Calculated properties

Q: What does r2SCAN give for Ni3Mo8N12 [P-31m] (remark: the magnetic order is undecided)?
A: The maximum on-site magnetic moment is 1.36 Bohr magnetons, the μ0M is 0.09 T, the absolute value of the spin polarization at EF is 45 % and the min(E_non-FM) − EFM is -95 meV per magnetic atom.

Q: What does r2SCAN give for ScNbFeAl3 [Cm] (remark: the magnetic order is undecided)?
A: The maximum on-site magnetic moment is 2.52 Bohr magnetons, the μ0M is 0.00 T, the absolute value of the spin polarization at EF is 0.00 % and the min(E_non-FM) − EFM is -3 meV per magnetic atom.

Task: estimate the r2SCAN result for TiFe6Al6 [Immm].
Answer: maximum on-site magnetic moment 2.16 Bohr magnetons, μ0M 0.80 T, absolute value of the spin polarization at EF 16 % and min(E_non-FM) − EFM 28.1 meV per magnetic atom

Q: What does r2SCAN+rVV10 give for ScGa2CrSe6 [P21/c]?
A: The maximum on-site magnetic moment is 2.92 Bohr magnetons, the μ0M is 0.00 T and the min(E_non-FM) − EFM is -6 meV per magnetic atom.

Q: What does r2SCAN give for Nb8Co2Al9 [P-6m2]?
A: The maximum on-site magnetic moment is 0.95 Bohr magnetons, the μ0M is 0.00 T, the absolute value of the spin polarization at EF is 0.00 % and the min(E_non-FM) − EFM is -21 meV per magnetic atom.

Q: What does r2SCAN+rVV10 give for CeScCdH7 [C2/m] (remark: the magnetic order is undecided)?
A: The maximum on-site magnetic moment is 0.79 Bohr magnetons, the μ0M is 0.10 T, the absolute value of the spin polarization at EF is 59 % and the min(E_non-FM) − EFM is 1 meV per magnetic atom.

Experimentally, Ba2CoO4 (P21/c) has an ordered moment of 2.69 μB (for Co, at 5 K, by neutron diffraction, on a single crystal).
Q: What does r2SCAN+U give for Ba2CoO4 [P21/c]?
A: The maximum on-site magnetic moment is 2.94 Bohr magnetons, the μ0M is 0.00 T and the min(E_non-FM) − EFM is -9 meV per magnetic atom.

Q: What does r2SCAN+U give for Rb3LaMo2O8 [P21] (remark: the magnetic order is undecided)?
A: The maximum on-site magnetic moment is 0.41 Bohr magnetons, the μ0M is 0.05 T and the min(E_non-FM) − EFM is -2.8 meV per magnetic atom.

Experimentally, LuFe4B (P6/mmm) has a saturation moment per atom of 0.87 μB (CeCo4B type, 4.2 K).
Q: What does r2SCAN give for LuFe4B [P6/mmm]?
A: The maximum on-site magnetic moment is 2.77 Bohr magnetons, the μ0M is 1.28 T, the absolute value of the spin polarization at EF is 6 % and the min(E_non-FM) − EFM is 26 meV per magnetic atom.

Q: What does r2SCAN give for Ba2Fe3O7 [P-421m]?
A: The maximum on-site magnetic moment is 3.54 Bohr magnetons, the μ0M is 0.24 T and the min(E_non-FM) − EFM is -213 meV per magnetic atom.

Task: estimate the r2SCAN result for VMn7C2 [P4/mmm].
Answer: maximum on-site magnetic moment 4.31 Bohr magnetons, μ0M 0.82 T and absolute value of the spin polarization at EF 2 %

Q: What does r2SCAN give for LaNdMn4GeSi3 [Amm2] (remark: 4f moments left out)?
A: The maximum on-site magnetic moment is 3.51 Bohr magnetons, the μ0M is 0.00 T, the absolute value of the spin polarization at EF is 0.00 % and the min(E_non-FM) − EFM is -101 meV per magnetic atom.

Q: What does r2SCAN give for Co2Fe4TeSe5 [P-6m2]?
A: The maximum on-site magnetic moment is 3.29 Bohr magnetons, the μ0M is 0.00 T, the absolute value of the spin polarization at EF is 0.00 % and the min(E_non-FM) − EFM is -88 meV per magnetic atom.

Q: What does r2SCAN+U give for FeTiTaO6 [Ima2]?
A: The maximum on-site magnetic moment is 3.87 Bohr magnetons, the μ0M is 0.00 T and the min(E_non-FM) − EFM is -120.5 meV per magnetic atom.

Task: estimate the r2SCAN result for Cu4MgO3 [P-4m2].
Answer: maximum on-site magnetic moment 0.56 Bohr magnetons, μ0M 0.00 T, absolute value of the spin polarization at EF 0.00 % and min(E_non-FM) − EFM -32 meV per magnetic atom

Q: What does r2SCAN+U give for Tl3MoF6 [P21/c] (remark: the magnetic order is undecided)?
A: The maximum on-site magnetic moment is 1.76 Bohr magnetons, the μ0M is 0.18 T and the min(E_non-FM) − EFM is 0.0 meV per magnetic atom.